Task: estimate the r2SCAN meta-GGA result for SrInRhO$_4$ in No. 11.
Answer: volume 14 Å³/atom

Task: estimate the r2SCAN+U result for Ba$_2$Cu$_2$RhO$_6$ in No. 12.
Answer: volume 14 Å³/atom

Q: What does r2SCAN meta-GGA give for Li$_2$ScPuO$_6$ in No. 146?
A: The volume is 11 Å³/atom.

Task: estimate the DFT (PBEsol) result for K3Ag2AuAs2 in C2/m (-1.2% biaxial strain in the (001) plane).
Answer: volume 26 Å³/atom

Task: estimate the PET-MAD-S 1.6 (machine-learned potential) result for magnesium orthovanadate (Mg$_3$V$_2$O$_8$) in No. 64 (+2.4% uniaxial strain along [001]).
Answer: volume 11 Å³/atom

Q: What does r2SCAN+U give for Cu2VO3 in Amm2?
A: The volume is 11 Å³/atom.

Q: What does r2SCAN meta-GGA give for PdPtAl$_3$ in No. 156?
A: The volume is 16 Å³/atom.

Task: estimate the r2SCAN meta-GGA result for AmOF in R-3m.
Answer: volume 15 Å³/atom

Task: estimate the r2SCAN+rVV10 result for C2H6Br2SSe in P21/c.
Answer: volume 15 Å³/atom
As measured, it has a volume of 14.88 Å³/atom (100 K, diffraction).

Q: What does r2SCAN meta-GGA give for Sr$_3$In$_2$Ga$_4$ in No. 12?
A: The volume is 28 Å³/atom.

Q: What does rVV10 give for CdAt2 in R-3m (at 1 GPa)?
A: The volume is 38 Å³/atom.

Q: What does DFT (PBEsol) give for AlB2-type yttrium diboride?
A: The volume is 12 Å³/atom.
In the lab, it shows a volume of 11.98 Å³/atom (diffraction).

Q: What does PET-OMAD-S (machine-learned potential) give for Ge3Si2C in P3m1 (+3% uniaxial strain along [0001])?
A: The volume is 18 Å³/atom.

Q: What does r2SCAN meta-GGA give for Ca$_2$Cu$_3$Al$_9$ in No. 15?
A: The volume is 17 Å³/atom.

Task: estimate the r2SCAN meta-GGA result for Cr$_3$BO$_6$ in No. 62.
Answer: volume 9 Å³/atom
Experiment gives it a volume of 9.14 Å³/atom (diffraction).

Q: What does DFT (PBEsol) give for HgIn$_4$As$_4$Se in No. 160?
A: The volume is 28 Å³/atom.

Q: What does r2SCAN+D3(BJ) give for Cu2TeF6 in R-3?
A: The volume is 12 Å³/atom.

Q: What does r2SCAN meta-GGA give for Ba$_2$YScO$_5$ in No. 36?
A: The volume is 17 Å³/atom.

Q: What does r2SCAN+rVV10 give for MgSO3·5H2O in P-1?
A: The volume is 8 Å³/atom.

Task: estimate the SevenNet-l3i5+D3(BJ) (machine-learned potential) result for tetragonal PbTiO3 in P4mm (+0.75% uniaxial strain along [110]).
Answer: volume 13 Å³/atom
Measurements on unstrained PbTiO3 (P4mm) find a volume of 12.68 Å³/atom (298 K, diffraction).

Task: estimate the r2SCAN meta-GGA result for Fe$_2$IrSi in No. 216.
Answer: volume 12 Å³/atom

Task: estimate the r2SCAN+rVV10 result for Pt$_2$CuSn$_2$ in No. 164.
Answer: volume 18 Å³/atom

Q: What does DFT-LDA give for PbSi$_4$C in No. 44 (-3.6% uniaxial strain along [010])?
A: The volume is 18 Å³/atom.

Q: What does DFT (PBEsol) give for Pb$_2$SnSe$_2$Te in No. 156?
A: The volume is 29 Å³/atom.